formula & symmetry & theory & result & measured \\
\hline
HfCu2P2 & P-3m1 & r2SCAN & Drude plasma energy 2.6 eV; r.m.s. band velocity at the Fermi level 0.63 ×10⁶ m/s; ω_log 19 meV; coupling-weighted RMS phonon energy 25 meV; product λ⟨ω²⟩ of electron-phonon coupling strength and mean-square phonon energy 84 meV²; λ-weighted median phonon energy 15 meV & - \\
Hf3Se2 & I4/mmm, no. 139 & r2SCAN & Drude plasma energy 3.5 eV; r.m.s. band velocity at the Fermi level 0.60 ×10⁶ m/s; ω_log 11 meV; coupling-weighted RMS phonon energy 13 meV; product λ⟨ω²⟩ of electron-phonon coupling strength and mean-square phonon energy 50 meV²; λ-weighted median phonon energy 11 meV & - \\
FeIr4 & I4/m, no. 87 & PBEsol & ħω_p for each spin channel 3.0 eV; density of states at the Fermi level per spin 0.47 per eV per atom; EPC constant λ (each spin) 0.44; transport electron-phonon coupling constant for each spin channel 0.45 & - \\
La2Ir2Cu & Immm, no. 71 & PBEsol with spin–orbit coupling & Drude plasma energy 3.8 eV; r.m.s. band velocity at the Fermi level 0.43 ×10⁶ m/s; spin-summed density of states at the Fermi energy 0.62 per eV per atom; λ 0.62; λtr 0.60; median phonon energy weighted by α_tr²F(ω)/ω 8.3 meV & - \\
La6Pd13Zn4 & Im-3m, no. 229 & r2SCAN & Drude plasma energy 2.7 eV; r.m.s. band velocity at the Fermi level 0.38 ×10⁶ m/s; ω_log 10 meV; coupling-weighted RMS phonon energy 12 meV; product λ⟨ω²⟩ of electron-phonon coupling strength and mean-square phonon energy 35 meV²; λ-weighted median phonon energy 10 meV & - \\
Ba2PtIrN2 & Pmmm, no. 47 & PBEsol with spin–orbit coupling & Drude plasma energy 4.4 eV; r.m.s. band velocity at the Fermi level 0.71 ×10⁶ m/s; ω_log 20 meV; coupling-weighted RMS phonon energy 48 meV; product λ⟨ω²⟩ of electron-phonon coupling strength and mean-square phonon energy 270 meV²; λ-weighted median phonon energy 14 meV & - \\
Zr3NbC2N2 & R-3m, no. 166 & r2SCAN & Drude plasma energy 6.2 eV; r.m.s. band velocity at the Fermi level 0.77 ×10⁶ m/s; spin-summed density of states at the Fermi energy 0.30 per eV per atom; λ 0.73; λtr 0.90; median phonon energy weighted by α_tr²F(ω)/ω 26 meV & - \\
Mg4Ir2GeSi & P-6m2, no. 187 & PBEsol with spin–orbit coupling & Drude plasma energy 4.8 eV; r.m.s. band velocity at the Fermi level 0.76 ×10⁶ m/s; spin-summed density of states at the Fermi energy 0.26 per eV per atom; λ 0.26; λtr 0.28; median phonon energy weighted by α_tr²F(ω)/ω 15 meV & - \\
CaRuAsF & P4/nmm, no. 129 & r2SCAN & Drude plasma energy 2.7 eV; r.m.s. band velocity at the Fermi level 0.44 ×10⁶ m/s; spin-summed density of states at the Fermi energy 0.23 per eV per atom; λ 0.19; λtr 0.19; median phonon energy weighted by α_tr²F(ω)/ω 19 meV & - \\
TaNbPt2 & Cmmm & r2SCAN & Drude plasma energy 6.5 eV; r.m.s. band velocity at the Fermi level 0.70 ×10⁶ m/s; ω_log 16 meV; coupling-weighted RMS phonon energy 18 meV; product λ⟨ω²⟩ of electron-phonon coupling strength and mean-square phonon energy 110 meV²; λ-weighted median phonon energy 16 meV & - \\
Ti2SnC MAX phase & - & PBEsol with spin–orbit coupling & Drude plasma energy 4.5 eV; r.m.s. band velocity at the Fermi level 0.51 ×10⁶ m/s; ω_log 29 meV; coupling-weighted RMS phonon energy 39 meV; product λ⟨ω²⟩ of electron-phonon coupling strength and mean-square phonon energy 380 meV²; λ-weighted median phonon energy 31 meV & - \\
ZrB12 & Fm-3m & r2SCAN & Drude plasma energy 6.6 eV; r.m.s. band velocity at the Fermi level 1.18 ×10⁶ m/s; spin-summed density of states at the Fermi energy 0.09 per eV per atom; λ 0.70; λtr 0.85; median phonon energy weighted by α_tr²F(ω)/ω 13 meV & plasma energy 5.5 eV (25 K, fit to reflectivity and ellipsometry) \\
La7Pd3 & P6_3mc, no. 186 & r2SCAN & plasma frequency along the a axis 1.6 eV; plasma energy along the c axis 2.2 eV & - \\
TbPdSn & Pnma, no. 62 & r2SCAN & plasma frequency along the a axis 3.5 eV; ħω_p,b 4.2 eV; plasma energy along the c axis 3.5 eV & - \\